Computed values

Formula	Symmetry	System	Functional	Remark	net magnetization [Bohr magnetons per atom]	expt.
CoSO₄·4H₂O	P2₁/c, no. 14	-	r2SCAN+U+rVV10	-	0.00	-
Mo7B2	Pmmn	-	DFT-r2SCAN	-	0.00	-
Pr5 Si4	P4₁2₁2, no. 92	-	DFT-r2SCAN	4f moments left out	0.22	-
Al2 Be1 O4	Fd3̄m, no. 227	-	DFT-r2SCAN	-	0.00	-
NiPt	R-3m	+2.25% biaxial strain in the (10-10) plane, other dimensions held	rev-vdW-DF2	-	0.49	unstrained Ni0.5Pt0.5 (alloy, Fm-3m): saturation moment per atom 0.22 μB (average moment per atom)
La1 Np1 Rb2 Se4	P2/m, no. 10	-	r2SCAN+rVV10	-	0.00	-
tau-MnAl	-	-	DFT-r2SCAN	-	0.00	-
Mn2CoZnN	P4/mmm	-	DFT-r2SCAN	-	1.61	-
C15 GdFe₂	-	-	DFT-r2SCAN	-	1.12	saturation moment per atom 1.13 μB (MgCu2 type)
Ca1 Cu1 Ni2	R3m, no. 160	-	DFT-r2SCAN	-	0.14	-
half-Heusler TiCoSn	-	-	BLYP	-	0.26	saturation moment per atom 0.119 μB (C1_b half-Heusler)
ordered Co₂VSi₀.₅Ge₁.₅	Amm2, no. 38	-	DFT-HSE06	doubtful: the cell isn't fully relaxed	0.96	-
Am1 Fr1 Nb2 O7	Pmc2₁, no. 26	-	DFT-r2SCAN	-	0.55	-
Li5 N4 Rh1	P4/m, no. 83	-	DFT-r2SCAN	-	0.00	-
Ca1 H8 Mg2 Mn1	P3̄m1, no. 164	-	DFT-r2SCAN	-	0.00	-
Fe3 Si4 Y2	Cmcm, no. 63	-	DFT-r2SCAN	the magnetic order is undecided	0.00	-
Se2 Te1	C2, no. 5	-	rev-vdW-DF2	-	0.00	-
Ti2N	R-3m	-	r2SCAN+D3	-	0.00	-
hexagonal Sc₃In	-	-	HSEsol	-	0.42	saturation moment per atom 0.05 μB
Co5 Mn1	P6̄2m, no. 189	-	DFT-r2SCAN	-	2.09	-
Cl2 Fe2 O1 S2 Sr2	I4/mmm, no. 139	+2% uniaxial deformation along [001], cell otherwise fixed	v2-sregTM	-	0.89	-
Te3 Y2	Fddd, no. 70	-	DFT-r2SCAN	-	0.00	-
Mg4MnTe4Se	I-4	-	r2SCAN+rVV10	-	0.00	-
PbTaSe2	P-6m2	-	DFT-PBE	-	0.00	-
SrLaCuRuO6	Pc	-	r2SCAN+U	-	0.00	-
Cr1 Ru4 Sc3	P4/mmm, no. 123	-	DFT-r2SCAN	-	0.00	-
Hg1 Li1 Na1 S4 Si1	I4̄, no. 82	-	r2SCAN+rVV10	-	0.00	-
Hf5AgSn3	P63/mcm	-	DFT-PBEsol	-	0.00	-
Ag4 Br2 Cl5	P1̄, no. 2	-	r2SCAN+rVV10	-	0.00	-
C1 La1 Mn2 Si2	P4/mmm, no. 123	spins antiparallel between neighbouring (100) planes	TM	-	0.00	-
MgCdNp2O8	Cmmm	-	DFT-r2SCAN	-	0.00	-
H-LaBO₃	-	-	DFT-HSE06	-	0.00	-